DFT results

Calculations on Ca1 Co1 F6 Zn1 (P-31c) with r²SCAN+U yield a constant-volume heat capacity at 50 K of 35.1 J/(mol K), a constant-volume heat capacity at 100 K of 94.5 J/(mol K), a constant-volume heat capacity at 200 K of 167.4 J/(mol K), a constant-volume heat capacity at 298 K of 194.4 J/(mol K), a constant-volume heat capacity at 600 K of 216.0 J/(mol K) and a constant-volume heat capacity at 1000 K of 221.4 J/(mol K). With DFT (r2SCAN), we obtain for Ca2MgPd3Si4 (P-4m2) an energy above the ground-state hull of 92 meV per atom, a crystal binding energy relative to isolated atoms of 4.32 eV/atom, a DOS at E_F of 0.40 per eV per atom, an unrenormalised electronic heat capacity coefficient of 9.3 mJ/(mol K²) and a density of 4.92 g cm⁻³. With PBEsol+DMFT, we obtain for Fe2 Ge4 La3 (C2/m) a coefficient of the T-linear term in the electronic heat capacity of 26.640 mJ/(mol K²). With r²SCAN+rVV10, harmonic, at constant volume, we obtain for Ac4 N3 (R-3m) an isochoric heat capacity at 298 K from r2SCAN harmonic lattice dynamics of 162.4 J/(mol K). With DFT (r2SCAN), we obtain for Au3 Ba3 Zn8 (Immm) an energy above the ground-state hull of 77 meV per atom, a crystal binding energy relative to isolated atoms of 2.38 eV/atom, a DOS at E_F of 0.44 per eV per atom, an unrenormalised electronic heat capacity coefficient of 14.4 mJ/(mol K²), a density of 7.70 g cm⁻³ and a spin-orbit-corrected formation energy per atom of -0.375 eV/atom. With DFT (r2SCAN), we obtain for alpha-potassium bifluoride (KHF2) a vib. entropy (50 K) of 10.0 J/(mol K), a vib. entropy (100 K) of 34.8 J/(mol K), a vib. entropy (200 K) of 73.6 J/(mol K), a vib. entropy (298 K) of 100.0 J/(mol K), a vib. entropy (600 K) of 154.0 J/(mol K) and a vib. entropy (1000 K) of 199.2 J/(mol K). Measurements on it find a standard entropy of 104.3 J/(mol K) (298.15 K, evaluated compilation). With DFT (r2SCAN), we obtain for In1 Sr8 (I4/mmm) an energy above the ground-state hull of 84 meV per atom, a crystal binding energy relative to isolated atoms of 1.93 eV/atom, a DOS at E_F of 0.78 per eV per atom, an unrenormalised electronic heat capacity coefficient of 16.56 mJ/(mol K²) and a density of 3.10 g cm⁻³. Calculations on Mg2 Sn4 Sr3 (C2/m) with DFT (r2SCAN) yield an energy above the ground-state hull of 18 meV per atom, a crystal binding energy relative to isolated atoms of 3.06 eV/atom, a DOS at E_F of 0.21 per eV per atom, an unrenormalised electronic heat capacity coefficient of 4.50 mJ/(mol K²), a density of 4.72 g cm⁻³ and a spin-orbit-corrected formation energy per atom of -0.630 eV/atom. Calculations on Ge3 La2 Pd4 Si1 (P-4m2) with DFT (r2SCAN) yield an energy above the ground-state hull of 15 meV per atom, a crystal binding energy relative to isolated atoms of 4.95 eV/atom, a DOS at E_F of 0.52 per eV per atom, an unrenormalised electronic heat capacity coefficient of 12.3 mJ/(mol K²) and a density of 8.21 g cm⁻³. Calculations on Co2 Ni1 Ru3 (Amm2) ((100) biaxial strain, ε = +3%) with PBEsol+DMFT yield a coefficient of the T-linear term in the electronic heat capacity of 38.610 mJ/(mol K²). With DFT (r2SCAN), we obtain for Ba3 In2 Sn2 (C2/m) an energy above the ground-state hull of 69 meV per atom, a crystal binding energy relative to isolated atoms of 3.19 eV/atom, a DOS at E_F of 0.53 per eV per atom, an unrenormalised electronic heat capacity coefficient of 8.68 mJ/(mol K²), a density of 5.42 g cm⁻³ and a spin-orbit-corrected formation energy per atom of -0.700 eV/atom. Calculations on Al3 Au4 In1 Sr2 (P-4m2) with DFT (r2SCAN) yield an energy above the ground-state hull of 21 meV per atom, a crystal binding energy relative to isolated atoms of 3.72 eV/atom, a DOS at E_F of 0.43 per eV per atom, an unrenormalised electronic heat capacity coefficient of 10.1 mJ/(mol K²), a density of 8.71 g cm⁻³ and a spin-orbit-corrected formation energy per atom of -0.694 eV/atom.